Computed values

perovskite calcium titanate (Pnma) by PBE -> volume 11 Å3/atom; vs expt.: volume 11.18 Å³/atom (298 K, diffraction)
Cs₂NaAsI₆ (Fm3̄m) by r2SCAN+rVV10 -> calculated energy band gap 1.9 eV
GdAu (Immm) by r²SCAN -> density 12.06 g/cm³, N(EF) 0.618 per eV per atom
ThScIn6 (Fm-3m) by r2SCAN+rVV10 -> volume 25 Å3/atom